Table 8. Electron affinity of some elements
Element	EA (kJ/mol)
palladium	54
silver	126